First-principles data

We ran r2SCAN on tetragonal Ir<sub>5</sub>MnRh<sub>2</sub> (space group #139) and found that its heat of formation is -0.12 eV/atom.
When rhombohedral Mo<sub>3</sub>Sn<sub>2</sub>V<sub>3</sub> (space group #148) (2/2 SL) is calculated with HSE06 (remark: doubtful: it includes the strain energy of another functional's geometry), the heat of formation is -0.11 eV/atom.
We ran r2SCAN on tetragonal La<sub>2</sub>S<sub>3</sub> (space group #122) and found that its heat of formation is -2.50 eV/atom. In experiments on La2.667S4 (alloy, I-43d), the formation enthalpy is -1573 kJ/mol (experimental value quoted from earlier thermochemical work).
When orthorhombic Al<sub>4</sub>PtRhY<sub>2</sub> (space group #38) is calculated with r2SCAN, the heat of formation is -0.98 eV/atom.
We ran r2SCAN+rVV10 on tetragonal AgGaSe<sub>4</sub>Sn (space group #82) and found that its heat of formation is -0.47 eV/atom.
When triclinic Cl<sub>10</sub>H<sub>6</sub>Pb<sub>4</sub>Si<sub>4</sub> (space group #2) is calculated with rVV10, the heat of formation is -0.44 eV/atom.
When hexagonal KO<sub>2</sub>Rh (space group #194) is calculated with r2SCAN, the heat of formation is -1.28 eV/atom.
We ran r2SCAN on CaPtCuGe2 (space group I-4m2) and found that its heat of formation is -0.60 eV/atom.
We ran vdW-DF3-opt1 on TiNb3B4 (space group Pmm2) and found that its heat of formation is -0.83 eV/atom.
We ran r2SCAN+U on triclinic Ga<sub>2</sub>MoO<sub>6</sub> (space group #2) and found that its heat of formation is -2.00 eV/atom.
We ran OFR2 on Lu2PdAg (space group P4/mmm) and found that its heat of formation is -0.60 eV/atom.
When tetragonal GeLa<sub>2</sub>Pt<sub>4</sub>Si<sub>3</sub> (space group #115) is calculated with r2SCAN, the heat of formation is -1.15 eV/atom.